We ran r2SCAN on Ag₅F₆Na in C2/m and found that its hole mass mh at 3 degrees from [101̄] is 0.89 m0, its hole mass mh at 9 degrees from [101] is 7.3 m0 and its b-axis hole mass mh,b is 9.3 m0.

We ran r2SCAN + SOC on electrons in Ta2O5 in Cm and found that its highest power factor normalised by the relaxation time at room temperature is 8.2 ×10¹⁰ W/(m K² s), its highest power factor normalised by the relaxation time at 600 K is 11 ×10¹⁰ W/(m K² s) and its highest power factor normalised by the relaxation time at 900 K is 12 ×10¹⁰ W/(m K² s).

We ran r2SCANh on a neutral Br vacancy in TlGeSbBr6 in P312 (27-atom cell) (remark: doubtful) and found that its calculated largest energy gap near the Fermi level is 1.490 eV.

When C₁₇H₁₃ClCuN₄O₄ in P1̄ is calculated with r2SCAN+rVV10, the energy separation between the spin-up and spin-down valence band maxima is 0.16 eV and the opposite-spin conduction band edge above the CBM is 0.08 eV.

When the 121Sb Mössbauer spectrum of CePtSb in F4̄3m is calculated with r2SCAN+rVV10, the Sb Mössbauer shift δ (w.r.t. InSb) is 0.84 mm/s and the quadrupole coupling eQV_zz at the Sb site is 0.00 mm/s.

When a F substitutional on Te (F_Te) in ordered Mg₀.₇₅Zn₀.₂₅Te in P4̄3m is calculated with r2SCAN+rVV10 with HSE06 band edges, the ZPL energy for hole capture by the -1 charge state is 1.65 eV, the Franck–Condon shift for hole capture at charge -1 is 0.76 eV, the mean energy of the phonons coupled to hole capture by a centre of charge -1 is 19 meV, the lower-bound Huang-Rhys factor for capture of a hole by the defect with charge -1 is 39.3, the classical barrier for nonradiative hole capture in charge state -1 is 0.26 eV and the peak photon energy emitted if hole capture by the -1 charge state is radiative is 0.89 eV.

We ran TASK on Ba2LaRuO6 in R-3 (+1.6% uniaxial strain along [1-100]) and found that its highest spin moment of any atom is 2.177 μ_B. Experiment gives unstrained Ba2LaRuO6 (P-1) an ordered moment of 1.96 μB (powder, for Ru, neutron diffraction).

When the Na vacancy (V_Na) in ClF₆Na₃Sn₂ in R3̄c (site 12c at 0 0 0.18) is calculated with r2SCAN with HSE06 band edges, the transition level ε(0/−) measured from the VBM is 1.66 eV and the transition level ε(0/−) measured down from the CBM is 2.57 eV.

We ran r2SCAN on YFeC2 in Cc and found that its mean atomic volume is 12 Å^3/atom.

When PtRhSr₄ in C2/c is calculated with r2SCAN, the DOS at EF is 0.44 per eV per atom.

We ran PBEsol on tetragonal C₂Sr in I4/mmm (-0.5% biaxial strain in the (100) plane) and found that its mean atomic volume is 18 Å^3/atom. Measurements on unstrained C2Sr (I4/mmm) find a volume of 19.09 Å³/atom (diffraction).

When CsCmO₂ in P6₃/mmc is calculated with r2SCAN, the avg. Bader vol. (Cs) is 29.8 Å3, the mean atomic basin volume of curium from Bader analysis is 18.1 Å3 and the avg. Bader vol. (O) is 15.6 Å3.